Simulation summary

At the r²SCAN+rVV10 with HSE06 band edges level, interstitial hydrogen (H_i) in Tl3SbS3 in #160 shows a transition level above valence band (+1/-1) of 1.36 eV and a transition level below conduction band (+1/-1) of 0.57 eV. At the HSE06 + SOC level, Ag4Hg3Sn2Se9 in #1 shows a undoped Seebeck coefficient (best conducting, 600 K) of -461 μV/K, a undoped Seebeck coefficient (best conducting, 900 K) of -471 μV/K, a undoped Seebeck coefficient (second, 600 K) of -729 μV/K, a undoped Seebeck coefficient (second, 900 K) of -377 μV/K, a undoped Seebeck coefficient (third, 600 K) of -723 μV/K and a undoped Seebeck coefficient (third, 900 K) of -511 μV/K. According to DFT (LDA), Sc2SbS in #160 has a calculated band gap of 0.00 eV. At the DFT-r2SCAN level, TlYbS2 in #166 shows a formation energy of -1.51 eV per atom. At the r²SCAN+rVV10 level, TlAuSnS3 in #11 shows a field gradient Vzz (Tl) of -9.94 ×10²¹ V/m², a field gradient's asymmetry (Tl) of 0.55, a field gradient Vzz (Sn) of -7.40 ×10²¹ V/m² and a field gradient's asymmetry (Sn) of 0.49. According to DFT-r2SCAN, PtB in R-3m has a volume of 11.6 Å³ per atom. In experiments on PtB (P63/mmc), the volume is 9.91 Å³/atom (diffraction). At the r²SCAN+rVV10 level, Ba2CaIn2P4 in C2/m shows a mean on site force constant (Ba) of 56 N/m, a mean on site force constant (Ca) of 77 N/m, a mean on site force constant (In) of 130 N/m and a mean on site force constant (P) of 102 N/m. At the r²SCAN + SOC level, p-type carriers in YbZn2Sb2 in #164 (remark: The undoped crystal's own electrons and holes change the coefficient by 10 μV/K or more up to 10²¹ per cm³ at 300 K, up to 10²¹ at 600 K and up to 10²¹ at 900 K, and the second set's often at heavier doping and lower temperature too. Those values, of which some even have their sign reversed, hang on the overlap, and on giving electrons and holes the same relaxation time. r2SCAN can close a real gap) shows a Seebeck coefficient at 600 K (doping 1e+18 per cm³) of -63 μV/K, a Seebeck coefficient at 600 K (doping 1e+19 per cm³) of -63 μV/K, a Seebeck coefficient at 600 K (doping 1e+20 per cm³) of -64 μV/K and a Seebeck coefficient at 600 K (doping 1e+21 per cm³) of -70 μV/K. At the DFT-r2SCAN level, CeHg3 in #194 shows a log moment slope with log volume of 0.50 and a hydrostatic bulk modulus of 59.8 GPa. According to DFT-r2SCAN, LuUCu4Si4 in #123 has a states at the Fermi level per eV per atom of its element (Lu 5d) of 0.35, a states at the Fermi level per eV per atom of its element (Lu 4f) of 0.001, a states at the Fermi level per eV per atom of its element (U 6d) of 0.28, a states at the Fermi level per eV per atom of its element (U 5f) of 1.40, a states at the Fermi level per eV per atom of its element (Cu 3d) of 0.062 and a states at the Fermi level per eV per atom of its element (Si 3p) of 0.16. According to v2-sregTM, TaVIr2 in P4/mmm (P4/mmm order with 100% unlike pairs) has a density of states within about 0.4 eV of the Fermi level of 0.962 states/eV per atom. At the DFT (LDA) level, the (110) surface of ScCo in Pm-3m (13.0 Å film) shows a magnetic moment of 0.02 μB per atom. At the DFT-r2SCAN level, Ba2PdIn2 in #12 shows an electrons per atom (filled shells, In 5p) of 2.5 and a band centre from the Fermi level (filled shells, In 5p) of -1.57 eV. According to r²SCAN + SOC, Cu2MgSiSe2S2 in #42 has a undoped conductivity over relaxation time (a, 900 K) of 0.00031 ×10¹⁸ per Ω m s, a undoped conductivity over relaxation time (b, 900 K) of 0.00024 ×10¹⁸ per Ω m s and a undoped conductivity over relaxation time (c, 900 K) of 0.00023 ×10¹⁸ per Ω m s. At the DFT-HSE06 level, fluorine substituting for oxygen (FO) in BaMo4O8(PO4)2 in #121 (8i site at (0.14, 0.14, 0.22)) shows a transition level above valence band (+1/0) of 1.01 eV and a transition level below conduction band (+1/0) of 2.20 eV. At the DFT-r2SCAN level, MgRuCuZn in #47 shows an elastic constant (C11) of 189 GPa, an elastic constant (C12) of 127 GPa, an elastic constant (C13) of 98.3 GPa, an elastic constant (C22) of 221 GPa, an elastic constant (C23) of 83.4 GPa and an elastic constant (C33) of 213 GPa.